First-principles data

## zincblende beryllium telluride
HSE06 results
calculated band gap: 2.71 eV
lab value: band gap 2.8 eV (indirect)

## hexagonal potassium antimonide
r2SCAN+rVV10 results
calculated band gap: 0.79 eV
lab value: band gap 1.1 eV (hexagonal, n-type photocathode)

## GaAlBP3 in Cm
HSE03 results
calculated band gap: 1.39 eV

## intermetallic LiLuPtPb in F-43m
HSE06 results
calculated band gap: 0.29 eV

## CuS6Br2 in P-1
HSE06 results
calculated band gap: 1.53 eV

## intermetallic BaCoGa3 in Pm-3m
r²SCAN results
calculated band gap: 0.00 eV

## Sr4Pd3Ge (strontium palladium germanide) in Pmm2
r²SCAN results
calculated band gap: 0.00 eV

## InAl2C in P63/mmc, at 6 GPa
HSEsol results
calculated band gap: 0.00 eV

## (100)-oriented In4GaAs4Sb surface in I-4m2, 4.3 Å thick layer
HSE06 results
calculated band gap: 1.32 eV

## Be2GaGe2N5 in C2221
r²SCAN results
calculated band gap: 3.54 eV

## zincblende aluminum phosphide
r2SCANh results
calculated band gap: 2.40 eV
lab value: band gap 2.45 eV (300 K, indirect absorption edge)

## Tl3BiSc2Te6 (thallium bismuth scandium telluride) in C2/m
HSE06 results
calculated band gap: 0.56 eV

## Ge3S4Se2 in C2/m
rev-vdW-DF2 results
calculated band gap: 0.00 eV

## BaVNiP2 (barium vanadium nickel phosphide) in I-4m2, (001)-plane biaxial strain: -1%
OFR2 results
calculated band gap: 0.00 eV

## AuIrO4 (gold iridium oxide) in P-1
r²SCAN results
calculated band gap: 0.37 eV

## intermetallic Fe2Co2Al in R-3m
r²SCAN results
calculated band gap: 0.00 eV